Computed values

According to QSGW, ZB indium monoarsenide has an E_g^dir (QSGW) of 0.54 eV. Measurements on InAs (F-43m) find a band gap of 0.42 eV (zinc blende).